{"compound": "Sr2Au3Al5", "space_group": "No. 72", "method": "r²SCAN", "plasma frequency [eV]": 4.25, "rms Fermi velocity ⟨v_F²⟩^(1/2) [×10⁵ m/s]": 5.92, "bulk resistivity × electron mean free path [×10⁻¹⁶ Ω m²]": 17.3, "smallest principal plasma frequency [eV]": 3.93, "max. plasma freq. [eV]": 4.45, "ρλ product along the best axis [×10⁻¹⁶ Ω m²]": 15.0}
{"compound": "MgZnSi2As4", "space_group": "I-4", "method": "r²SCAN", "rigidity modulus [GPa]": 38.8, "Young modulus [GPa]": 98.5, "negative ratio of transverse to axial strain": 0.27, "density ρ [g cm⁻³]": 4.12, "bulk modulus [GPa]": 70.8, "universal anisotropy index A^U": 0.61}
{"compound": "Sc3In", "space_group": "Pmmn", "method": "r²SCAN", "average volume per atom [A^3/atom]": 23, "measured": "Sc3In (P63/mmc): volume = 23.13 Å³/atom (diffraction)"}
{"compound": "LaAlN2", "space_group": "No. 152", "method": "HSEsol", "computed band gap E_g [eV]": 3.6}
{"compound": "SnS2", "space_group": "No. 33", "method": "GGA-PBEsol", "remark": "without LO-TO splitting", "highest Γ-point phonon frequency [cm⁻¹]": 360, "measured": "SnS2 (P-3m1): highest zone-centre phonon = 339 cm⁻¹ (single crystal, room-temperature far-infrared reflectivity)"}
{"compound": "Co2P2O7", "space_group": "P21/c", "method": "r²SCAN+U", "valence-band separation E_v1 − E_v2 within the VBM spin channel [eV]": 0.00}
{"compound": "Sb2Se3", "space_group": "No. 12", "system": "Mg atom occupying a Sb lattice site, atomic position 4i: 0.3, 0, 0.86", "method": "DD-RSH-CAM", "charge-state transition level (0/-) referenced to the VBM [eV]": 0.00, "charge-state transition level (0/-) under the CBM [eV]": 0.73}
{"compound": "C8H4Cl2N2", "space_group": "C2/c", "method": "r²SCAN+D3(BJ)", "remark": "doubtful", "hole eff. mass (directional harmonic avg.) [m_e]": 1.928}
{"compound": "Ba2ZrMoO6", "space_group": "I4/mmm", "method": "HSE", "computed band gap E_g [eV]": 0.8}
{"compound": "TiSnO3", "space_group": "No. 87", "method": "r²SCAN+rVV10", "effective mass of electrons [m_e]": 1.20}
{"compound": "low kalsilite (KAlSiO4)", "method": "r²SCAN", "hole effective mass m_h* in the (001) plane [m_e]": 6.6, "effective mass of holes in the c direction [m_e]": 1.4}
{"compound": "Y5Tc2O12", "space_group": "C2/m", "method": "r²SCAN shifted to the HSE06 gap", "zero-frequency electronic refractive index": 2.49, "electronic part of the relative permittivity (ε_el)": 6.21, "real part of the complex refractive index at 589 nm": 2.06, "birefringence Δn at long wavelengths": 0.812, "Δn(589 nm)": 0.394, "photon energy at which the direct absorption coefficient reaches 1 μm⁻¹ [eV]": 1.32}
{"compound": "Mg2Mo3O8", "space_group": "No. 186", "system": "CB electrons", "method": "HSE06 + spin-orbit coupling", "peak thermoelectric power factor per relaxation time at 300 K [×10¹⁰ W/(m K² s)]": 15, "peak thermoelectric power factor per relaxation time at 600 K [×10¹⁰ W/(m K² s)]": 24, "peak thermoelectric power factor per relaxation time at 900 K [×10¹⁰ W/(m K² s)]": 25}
{"compound": "SrMgPt", "space_group": "No. 189", "method": "r²SCAN", "electric field gradient V_zz at Sr [×10²¹ V/m²]": -3.13, "EFG asymmetry parameter η at the Sr site": 0.31, "abs(C_Q) for Sr [MHz]": 23.1, "highest Sr NQR frequency [MHz]": 3.82, "electric field gradient V_zz at Mg [×10²¹ V/m²]": 0.72, "EFG asymmetry parameter η at the Mg site": 0.74}
{"compound": "Hf3N4", "space_group": "No. 62", "method": "r²SCAN+rVV10", "formation enthalpy [eV atom⁻¹]": -1.9}
{"compound": "Ga2GeSe", "space_group": "No. 122", "system": "Se-on-Ge antisite", "method": "HSE", "remark": "further charges may be stable", "charge-state transition level (2+/+) referenced to the VBM [eV]": 1.18, "charge-state transition level (2+/+) under the CBM [eV]": 0.02, "charge-state transition level (+/0) referenced to the VBM [eV]": 1.20, "charge-state transition level (+/0) under the CBM [eV]": 0.00}